Calculated properties

At the DFT (PBEsol) level, calcite-type aluminum orthoborate shows a single-crystal elastic constant C13 of 93.92 GPa, a single-crystal elastic constant C33 of 329.0 GPa, a single-crystal elastic constant C44 of 113.6 GPa, a Poisson's ratio (Voigt–Reuss–Hill average) of 0.230, a polycrystalline longitudinal sound velocity of 10.66 km s⁻¹ and an aggregate shear-wave velocity V_S of 6.319 km s⁻¹.
According to r2SCAN meta-GGA, VNbC (P3m1, trigonal) has a single-crystal elastic constant C13 of 123.4 GPa, a single-crystal elastic constant C33 of 433.9 GPa, a single-crystal elastic constant C44 of 70.00 GPa, a direction-averaged ω_p of 2.788 eV, a basal-plane Drude plasma energy ħω_p of 2.683 eV and an orientation-averaged ρλ product of 24.09 10⁻¹⁶ Ω m².
At the DFT (PBEsol) level, YLiSe2 (R-3m, rhombohedral) shows a single-crystal elastic constant C13 of 23.33 GPa, a single-crystal elastic constant C33 of 68.76 GPa, a single-crystal elastic constant C44 of 22.06 GPa, a Poisson's ratio (Voigt–Reuss–Hill average) of 0.243, a polycrystalline longitudinal sound velocity of 4.191 km s⁻¹ and an aggregate shear-wave velocity V_S of 2.442 km s⁻¹.
According to DFT-LDA, NbRh (P4/mmm) has a single-crystal elastic constant C13 of 194.7 GPa, a single-crystal elastic constant C33 of 424.1 GPa, a single-crystal elastic constant C44 of 124.8 GPa, a Poisson's ratio (Voigt–Reuss–Hill average) of 0.338, a polycrystalline longitudinal sound velocity of 5.931 km s⁻¹ and an aggregate shear-wave velocity V_S of 2.936 km s⁻¹.
At the DFT (PBEsol) level, zinc silicon nitride (P3m1, trigonal) (+2% biaxial strain in the (0001) plane) shows a single-crystal elastic constant C13 of 81.67 GPa, a single-crystal elastic constant C33 of 368.6 GPa, a single-crystal elastic constant C44 of 73.97 GPa, a ΔE vs. the undeformed cell of 9.352 meV atom⁻¹, an average of the two in-plane principal stresses (tension taken as positive) of 7.559 GPa and a Poisson's ratio (Voigt–Reuss–Hill average) of 0.268.
At the DFT (PBE) level, YInN2 (P-4m2) shows a single-crystal elastic constant C13 of 98.29 GPa, a single-crystal elastic constant C33 of 131.6 GPa, a single-crystal elastic constant C44 of 44.64 GPa, a Poisson's ratio (Voigt–Reuss–Hill average) of 0.361, a polycrystalline longitudinal sound velocity of 5.330 km s⁻¹ and an aggregate shear-wave velocity V_S of 2.485 km s⁻¹.
According to DFT (PBEsol), ScKTe2 (R-3m, rhombohedral) has a single-crystal elastic constant C13 of 20.43 GPa, a single-crystal elastic constant C33 of 55.50 GPa, a single-crystal elastic constant C44 of 21.75 GPa, a Poisson's ratio (Voigt–Reuss–Hill average) of 0.249, a polycrystalline longitudinal sound velocity of 3.644 km s⁻¹ and an aggregate shear-wave velocity V_S of 2.105 km s⁻¹.
At the DFT (PBEsol) level, NbTiCN (P4/mmm, tetragonal) shows a single-crystal elastic constant C13 of 126.5 GPa, a single-crystal elastic constant C33 of 681.9 GPa, a single-crystal elastic constant C44 of 168.9 GPa, a direction-averaged ω_p of 7.409 eV, a basal-plane Drude plasma energy ħω_p of 7.359 eV and an intraband plasma frequency ω_p (E ∥ c) of 7.509 eV.
At the DFT (PBEsol) level, Mg2CaAs2 (P-3m1, trigonal) shows a single-crystal elastic constant C13 of 27.34 GPa, a single-crystal elastic constant C33 of 88.01 GPa, a single-crystal elastic constant C44 of 42.13 GPa, a Poisson's ratio (Voigt–Reuss–Hill average) of 0.212, a polycrystalline longitudinal sound velocity of 5.490 km s⁻¹ and an aggregate shear-wave velocity V_S of 3.319 km s⁻¹.
According to DFT (PBEsol), defect chalcopyrite zinc gallium telluride (I-4, tetragonal) has a single-crystal elastic constant C13 of 26.26 GPa, a single-crystal elastic constant C33 of 55.08 GPa, a single-crystal elastic constant C44 of 29.07 GPa, a Poisson's ratio (Voigt–Reuss–Hill average) of 0.243, a polycrystalline longitudinal sound velocity of 3.329 km s⁻¹ and an aggregate shear-wave velocity V_S of 1.939 km s⁻¹.
According to DFT (PBEsol), Bi2Mg2Ca (P-3m1, trigonal) has a single-crystal elastic constant C13 of 21.47 GPa, a single-crystal elastic constant C33 of 62.27 GPa, a single-crystal elastic constant C44 of 26.17 GPa, a Poisson's ratio (Voigt–Reuss–Hill average) of 0.241, a polycrystalline longitudinal sound velocity of 3.508 km s⁻¹ and an aggregate shear-wave velocity V_S of 2.050 km s⁻¹.
According to r2SCAN meta-GGA, NbHfC2 (P4/mmm, tetragonal) has a single-crystal elastic constant C13 of 122.6 GPa, a single-crystal elastic constant C33 of 595.6 GPa, a single-crystal elastic constant C44 of 190.6 GPa, a direction-averaged ω_p of 6.179 eV, a basal-plane Drude plasma energy ħω_p of 5.932 eV and an intraband plasma frequency ω_p (E ∥ c) of 6.645 eV.
According to DFT (PBEsol), SbAlN2 (R-3m, rhombohedral) has a single-crystal elastic constant C13 of 120.6 GPa, a single-crystal elastic constant C33 of 399.3 GPa, a single-crystal elastic constant C44 of 39.87 GPa, a Poisson's ratio (Voigt–Reuss–Hill average) of 0.337, a polycrystalline longitudinal sound velocity of 6.494 km s⁻¹ and an aggregate shear-wave velocity V_S of 3.217 km s⁻¹.
According to DFT (PBEsol), AlCuAgTa (P4mm, tetragonal) has a single-crystal elastic constant C13 of 125.4 GPa, a single-crystal elastic constant C33 of 190.6 GPa, a single-crystal elastic constant C44 of 105.4 GPa, a direction-averaged ω_p of 4.816 eV, a basal-plane Drude plasma energy ħω_p of 5.208 eV and an intraband plasma frequency ω_p (E ∥ c) of 3.915 eV.
According to DFT (PBEsol), VNbCB (R3m) has a single-crystal elastic constant C13 of 185.1 GPa, a single-crystal elastic constant C33 of 448.1 GPa, a single-crystal elastic constant C44 of 209.3 GPa, a direction-averaged ω_p of 4.253 eV, a basal-plane Drude plasma energy ħω_p of 4.245 eV and an intraband plasma frequency ω_p (E ∥ c) of 4.270 eV.
At the DFT (PBEsol) level, Cu2Sn (I4/mmm, tetragonal) shows a single-crystal elastic constant C13 of 98.86 GPa, a single-crystal elastic constant C33 of 203.3 GPa, a single-crystal elastic constant C44 of 52.77 GPa and a Poisson's ratio (Voigt–Reuss–Hill average) of 0.395.
According to DFT (PBEsol), α-germanium telluride (R3m, rhombohedral) (-0.8% biaxial strain in the (0001) plane) has a single-crystal elastic constant C13 of 26.67 GPa, a single-crystal elastic constant C33 of 56.86 GPa, a single-crystal elastic constant C44 of 45.29 GPa, a ΔE vs. the undeformed cell of 1.097 meV atom⁻¹, an average of the two in-plane principal stresses (tension taken as positive) of -0.829 GPa and a Poisson's ratio (Voigt–Reuss–Hill average) of 0.194. Experimentally, unstrained GeTe (R3m) has a Poisson's ratio of 0.27 (resonant ultrasound spectroscopy at room temperature).
At the DFT (PBEsol) level, Hg2Na (P6/mmm, hexagonal) shows a single-crystal elastic constant C13 of 17.18 GPa, a single-crystal elastic constant C33 of 45.51 GPa, a single-crystal elastic constant C44 of 9.44 GPa, a Poisson's ratio (Voigt–Reuss–Hill average) of 0.324, a polycrystalline longitudinal sound velocity of 2.260 km s⁻¹ and an aggregate shear-wave velocity V_S of 1.154 km s⁻¹.
According to DFT (PBEsol), ordered AlAs0.5Sb0.5 (P-4m2, tetragonal) (-0.75% biaxial strain in the (001) plane) has a single-crystal elastic constant C13 of 47.58 GPa, a single-crystal elastic constant C33 of 97.28 GPa, a single-crystal elastic constant C44 of 42.51 GPa, a ΔE vs. the undeformed cell of 0.867 meV atom⁻¹, an average of the two in-plane principal stresses (tension taken as positive) of -0.713 GPa and a Poisson's ratio (Voigt–Reuss–Hill average) of 0.276.
According to DFT (PBEsol), SnCuAg (R3m, rhombohedral) has a single-crystal elastic constant C13 of 79.02 GPa, a single-crystal elastic constant C33 of 145.9 GPa, a single-crystal elastic constant C44 of 33.25 GPa, a Poisson's ratio (Voigt–Reuss–Hill average) of 0.389, a polycrystalline longitudinal sound velocity of 3.625 km s⁻¹ and an aggregate shear-wave velocity V_S of 1.543 km s⁻¹.
According to DFT (PBEsol), SbCuS2 (P3m1, trigonal) has a single-crystal elastic constant C13 of 57.88 GPa, a single-crystal elastic constant C33 of 132.2 GPa, a single-crystal elastic constant C44 of 26.00 GPa, a Poisson's ratio (Voigt–Reuss–Hill average) of 0.334, a polycrystalline longitudinal sound velocity of 4.865 km s⁻¹ and an aggregate shear-wave velocity V_S of 2.430 km s⁻¹. In experiments on SbCuS2 (Pnma), the longitudinal speed of sound is 3.13 km/s (single crystal, ultrasound).
At the DFT (PBEsol) level, AlCuAgTi (P4mm, tetragonal) shows a single-crystal elastic constant C13 of 118.1 GPa, a single-crystal elastic constant C33 of 152.4 GPa, a single-crystal elastic constant C44 of 91.37 GPa, a direction-averaged ω_p of 4.928 eV, a basal-plane Drude plasma energy ħω_p of 5.088 eV and an intraband plasma frequency ω_p (E ∥ c) of 4.591 eV.
According to DFT (PBEsol), TiSiC2 (P3m1) has a single-crystal elastic constant C13 of 135.9 GPa, a single-crystal elastic constant C33 of 192.2 GPa, a single-crystal elastic constant C44 of 70.82 GPa, a Poisson's ratio (Voigt–Reuss–Hill average) of 0.311, a polycrystalline longitudinal sound velocity of 8.869 km s⁻¹ and an aggregate shear-wave velocity V_S of 4.646 km s⁻¹.
At the DFT (PBEsol) level, wurtzite ZnS (P63mc) shows a single-crystal elastic constant C13 of 46.96 GPa, a single-crystal elastic constant C33 of 150.7 GPa, a single-crystal elastic constant C44 of 28.33 GPa, a Poisson's ratio (Voigt–Reuss–Hill average) of 0.313, a polycrystalline longitudinal sound velocity of 5.431 km s⁻¹ and an aggregate shear-wave velocity V_S of 2.834 km s⁻¹. Measurements on ZnS (P63mc) find a C13 of 50.9 GPa, a C33 of 140 GPa (single crystal, ultrasonic), a C44 of 28.6 GPa and a Poisson's ratio of 0.31 (single crystal). Measurements on ZnS (sphalerite, F-43m) find a longitudinal speed of sound of 5.38 km/s and a transverse speed of sound of 2.56 km/s (mean value for mineral).
At the r2SCAN meta-GGA level, CuAgIrRu (P3m1, trigonal) shows a single-crystal elastic constant C13 of 114.6 GPa, a single-crystal elastic constant C33 of 305.0 GPa, a single-crystal elastic constant C44 of 46.17 GPa, a direction-averaged ω_p of 6.291 eV, a basal-plane Drude plasma energy ħω_p of 6.837 eV and an intraband plasma frequency ω_p (E ∥ c) of 5.025 eV.
At the DFT (PBEsol) level, ordered In0.5Al0.5P (P3m1, trigonal) (-1.5% biaxial strain in the (0001) plane) shows a single-crystal elastic constant C13 of 46.23 GPa, a single-crystal elastic constant C33 of 164.2 GPa, a single-crystal elastic constant C44 of 29.35 GPa, a ΔE vs. the undeformed cell of 5.392 meV atom⁻¹, an average of the two in-plane principal stresses (tension taken as positive) of -2.512 GPa and a Poisson's ratio (Voigt–Reuss–Hill average) of 0.305.
According to DFT-LDA, NiRuAl2 (P4/mmm) has a single-crystal elastic constant C13 of 139.0 GPa, a single-crystal elastic constant C33 of 356.2 GPa, a single-crystal elastic constant C44 of 125.3 GPa, a Poisson's ratio (Voigt–Reuss–Hill average) of 0.264, a polycrystalline longitudinal sound velocity of 7.082 km s⁻¹ and an aggregate shear-wave velocity V_S of 4.013 km s⁻¹.
At the DFT (PBEsol) level, chalcopyrite lithium gallium telluride (I-42d, tetragonal) shows a single-crystal elastic constant C13 of 25.91 GPa, a single-crystal elastic constant C33 of 41.49 GPa, a single-crystal elastic constant C44 of 18.39 GPa, a Poisson's ratio (Voigt–Reuss–Hill average) of 0.316, a polycrystalline longitudinal sound velocity of 3.133 km s⁻¹ and an aggregate shear-wave velocity V_S of 1.626 km s⁻¹.
According to DFT-LDA, ScGaAlN3 (P3m1) has a single-crystal elastic constant C13 of 112.7 GPa, a single-crystal elastic constant C33 of 537.9 GPa, a single-crystal elastic constant C44 of 143.8 GPa, a Poisson's ratio (Voigt–Reuss–Hill average) of 0.233, a polycrystalline longitudinal sound velocity of 9.414 km s⁻¹ and an aggregate shear-wave velocity V_S of 5.558 km s⁻¹.
At the DFT (PBEsol) level, AlRu2Mo (P4/mmm, tetragonal) shows a single-crystal elastic constant C13 of 210.1 GPa, a single-crystal elastic constant C33 of 388.9 GPa, a single-crystal elastic constant C44 of 126.5 GPa, a direction-averaged ω_p of 4.729 eV, a basal-plane Drude plasma energy ħω_p of 4.313 eV and an intraband plasma frequency ω_p (E ∥ c) of 5.468 eV.
According to DFT (PBEsol), TaIrCo2 (P4/mmm) has a single-crystal elastic constant C13 of 204.5 GPa, a single-crystal elastic constant C33 of 440.7 GPa, a single-crystal elastic constant C44 of 204.8 GPa, a Poisson's ratio (Voigt–Reuss–Hill average) of 0.268, a polycrystalline longitudinal sound velocity of 5.676 km s⁻¹ and an aggregate shear-wave velocity V_S of 3.196 km s⁻¹.
At the DFT (PBEsol) level, CuRh3 (P-6m2, hexagonal) shows a single-crystal elastic constant C13 of 161.5 GPa, a single-crystal elastic constant C33 of 415.1 GPa, a single-crystal elastic constant C44 of 73.91 GPa, a direction-averaged ω_p of 6.261 eV, a basal-plane Drude plasma energy ħω_p of 6.658 eV and an intraband plasma frequency ω_p (E ∥ c) of 5.381 eV.